Simulation summary

| compound | space group | system | measured | functional | result |
|---|---|---|---|---|---|
| Br2 C1 La2 | Ibam | - | - | PBE | mass density 5.04 g/cm^3; energy relative to the most stable decomposition products 110 meV per atom; crystal binding energy relative to isolated atoms 5.03 eV atom⁻¹ |
| In2AlN3 | P-3m1 | +1.5% shear strain between [0001] and [11-20] | - | HSE06@PBE | theoretical band gap 2.19 eV |
| H1 Li4 | Pm-3m | - | - | r²SCAN | mass density 0.63 g/cm^3; energy relative to the most stable decomposition products 122 meV per atom; crystal binding energy relative to isolated atoms 1.79 eV atom⁻¹; N(E$_{F}$) 0.38 per eV per atom |
| TiSiC2 | R3m | - | - | PBEsol on HSE06 bands with spin–orbit coupling | μ$_{h}$ (300 K, directional average) 44.40 cm2/V·s; μ$_{h}$ in the basal plane at 300 K 29.59 cm2/V·s; hole mobility along the c axis at 300 K 74.02 cm2/V·s; in-plane averaged hole mobility μ$_{h}$ (strained plane, T = 300 K) 29.59 cm2/V·s; hole drift mobility perpendicular to the plane of strain (T = 300 K) 74.02 cm2/V·s |
| Hf2InC MAX phase | P63/mmc | - | resistivity 19 μΩ cm (300 K) | PBEsol | bulk resistivity at room temperature 12.2 μΩ-cm |
| Br1 Cd2 Sb3 | C2/c | - | - | r2SCAN+rVV10 | atomic volume 32.1 Å3/atom |
| wurtzite MgTe | P63mc | - | formation enthalpy -208 kJ/mol (powder, tabulated experimental enthalpy) | r²SCAN | formation energy per atom -1.06 eV atom⁻¹ |
| Co3 Fe2 Lu1 | P6/mmm | - | - | PBE | mass density 9.27 g/cm^3; energy relative to the most stable decomposition products 16 meV per atom; crystal binding energy relative to isolated atoms 4.99 eV atom⁻¹; N(E$_{F}$) 0.63 per eV per atom |
| MgAsH | Ama2 | - | - | r²SCAN | theoretical band gap 2.26 eV |
| N2 W1 Zn1 | P6$_{3}$mc | temperature: 300 | - | PET-MAD, anharmonic (SCPH), on a structure that the potential relaxed and DFT didn't | minimum static SCPH frequency in the supercell at 300 K with a machine-learning interatomic potential 30 cm⁻¹; static frequency of the softest cell-doubling mode at 300 K (SCPH, machine-learned potential) 30 cm⁻¹; anharmonicity measure σ^A at 300 K (SCPH, MLIP) 0.17; vibrational free energy F$_{vib}$ at T = 300 K (SCPH, ML potential) 47.0 meV per atom; SCPH stabilisation temperature with a machine-learned force field 0.0 K |
| C1 Mo1 N1 Ta1 | P3m1 | - | - | r²SCAN | phonon-induced electrical resistivity parallel to the basal plane at 300 K 38.00 μΩ-cm; phonon-limited resistivity along the c axis at 300 K 43.97 μΩ-cm; EPC constant λ 0.482; electron mean free path (EMFP) at 300 K 5.272 nm |
| CsCl-type LuAg | - | - | - | MACE-MPA-0 (machine-learned potential) | Hill shear modulus 37.91 GPa; Young's modulus E in the Hill approximation 97.45 GPa; C11 115.8 GPa; C12 55.52 GPa; C44 44.23 GPa; Hill-averaged Poisson ratio 0.285 |
| rock-salt calcium monotelluride | - | - | optical gap 4.1 eV | PBE | theoretical band gap 1.43 eV |
| B2 Be1 O6 Th1 | Pca2$_{1}$ | no spin | - | r²SCAN | mass density 6.82 g/cm^3; crystal binding energy relative to isolated atoms 7.02 eV atom⁻¹ |
| LiMgN (lithium magnesium nitride) | Pnma | - | - | r²SCAN | atomic volume 10.3 Å3/atom |
| P1 S1 U1 | I4mm | - | - | r²SCAN | energy released on reaction with ice 0.83 eV per molecule |